| compound | symmetry | case | theory | remark | result | measured |
|---|---|---|---|---|---|---|
| Mg$_{3}$AuSn | Pmma | - | r²SCAN | - | electronic DOS at the Fermi energy 0.32 per eV per atom | - |
| magnesium aluminium oxide spinel | Fd$\bar{3}$m | - | r²SCAN | - | net magnetic moment μ 0.00 μ_B/atom | - |
| LiAg3Sc4S8 | R-3m | - | r²SCAN | - | modulus of rigidity 29 GPa; tensile modulus 78 GPa | - |
| Ba$_{4}$GdCo$_{3}$O$_{12}$ | Cm | - | r2SCAN+U | - | b-axis electron effective mass 7.8 m_e; electron effective mass m$_{e}$* at 3° from a 10 m_e; effective electron mass at 3° to the ab-plane normal 21 m_e | - |
| Rb5Np2Cl12 | P-1 | - | r2SCAN+U | - | net magnetic moment μ 0.37 μ_B/atom | - |
| Sc3VC4 | Immm | - | r²SCAN | - | Sc 3d PDOS at E$_{F}$ (states/eV/Sc atom) 0.27; V 3d PDOS at E$_{F}$ (states/eV/V atom) 0.99; C 2p PDOS at E$_{F}$ (states/eV/C atom) 0.18 | - |
| CaMgSe$_{2}$ | R$\bar{3}$m | - | r²SCAN | - | energy above the convex hull 27 meV atom⁻¹; energy of cohesion 4.08 eV/atom; theoretical density 3.98 g cm⁻³ | - |
| famatinite-type In$_{0.75}$Ga$_{0.25}$As | I$\bar{4}$2m | - | PET-OMAD-S (machine-learned potential) | - | formation energy from the elements -0.22 eV/atom | - |
| Mg6Ag5In | Immm | - | r²SCAN | - | Ag 4d PDOS at E$_{F}$ (states/eV/Ag atom) 0.024; In 5s PDOS at E$_{F}$ (states/eV/In atom) 0.073; In 5p PDOS at E$_{F}$ (states/eV/In atom) 0.45 | - |
| Ba$_{4}$FeRh$_{2}$O$_{9}$ | P321 | - | r2SCAN+U shifted to the HSE06 gap | - | photon energy at which the direct absorption coefficient reaches 10 μm⁻¹ 1.94 eV; ideal solar conversion efficiency of a 0.5 micron thick PV cell without phonon-assisted absorption 25.9 % | - |
| PdTiTe$_{2}$ | P2$_{1}$/c | - | r2SCAN+rVV10 | - | electronic DOS at the Fermi energy 0.10 per eV per atom | - |
| ordered W$_{0.125}$Mo$_{0.875}$O$_{3}$ | R3 | - | r2SCAN+U | - | mean atomic volume 13.4 A^3/atom | - |
| Ta2Ir2GaSb | I-42d | - | r²SCAN | signs depend on the cell's orientation | ionic contribution to the Pockels coefficient r$_{41}$ 0.73 pm/V; ionic contribution to the Pockels coefficient r$_{63}$ 0.66 pm/V | - |
| Ca$_{2}$Ir$_{7}$Al$_{12}$ | P$\bar{6}$ | - | r²SCAN | - | modulus of rigidity 48.6 GPa; tensile modulus 131 GPa; Poisson's ratio σ 0.35; theoretical density 8.50 g cm⁻³; bulk modulus B 142 GPa; universal elastic anisotropy index 0.76 | - |
| Tl$_{2}$NiRh$_{3}$F$_{12}$ | R$\bar{3}$m | - | r2SCAN+U | - | degree of transport spin polarisation -100 % | - |
| MnGa$_{3}$(101) slab | P4$_{2}$/mnm | - | r²SCAN | - | surface energy σ 1.04 J/m² | - |
| LaIrGe$_{2}$ | Cmcm | - | r²SCAN | - | average interband dielectric loss factor ε″ over the 800–2500 nm band 24 | - |
| omega-zirconium | - | - | r²SCAN | metallic, and in good metals electrons carry most of the heat | Wiedemann–Franz electronic thermal conductivity at 300 K 18 W/mK; K/G 1.98; longitudinal acoustic velocity 4.99 km/s; transverse acoustic velocity 2.74 km/s; average acoustic velocity 3.06 km/s; Debye temperature 320 K; theoretical minimum κ$_{L}$ 0.72 W/mK | longitudinal speed of sound 4.996 km/s (polycrystal, ultrasonic interferometry at about 7-11 GPa), transverse speed of sound 2.616 km/s (polycrystal, ultrasonic interferometry at about 7-11 GPa), Debye temperature 306.1 K (polycrystal, from elastic constants, from ultrasonic speeds at about 7-11 GPa); Zr (P63/mmc): mean speed of sound 2.692 km/s (polycrystal, 298 K, Debye average of ultrasonic velocities) |
| ZrSe2I2 | C2/m | sheet, 3 layers | r2SCAN+D3(BJ) | - | cleaving energy 0.23 J/m² | - |
| MnPd$_{3}$PtZn$_{3}$ | Pmmm | - | r²SCAN | - | formation energy from the elements -0.61 eV/atom | - |
| BaVSi2O7 | I4/m | (101) surface, ending in O over O and V | r2SCAN+U | - | displacement of surface oxygen atoms away from the middle of the slab -0.05 Å | - |
| Li$_{3}$Np$_{2}$PuSe$_{6}$ | C2/m | - | r²SCAN | - | net magnetic moment μ 1.08 μ_B/atom | - |
| ordered InAs$_{0.25}$P$_{0.75}$(100) slab | Amm2 | In$_{2}$AsP termination above In$_{2}$P$_{2}$, from the bulk band edges | r2SCAN+rVV10 | - | CBM depth below vacuum 4.51 eV | - |
| NaO$_{2}$Cl | C2/c | +0.5% [001] uniaxial strain | HSE06 | - | calculated E$_{gap}$ 4.29 eV | - |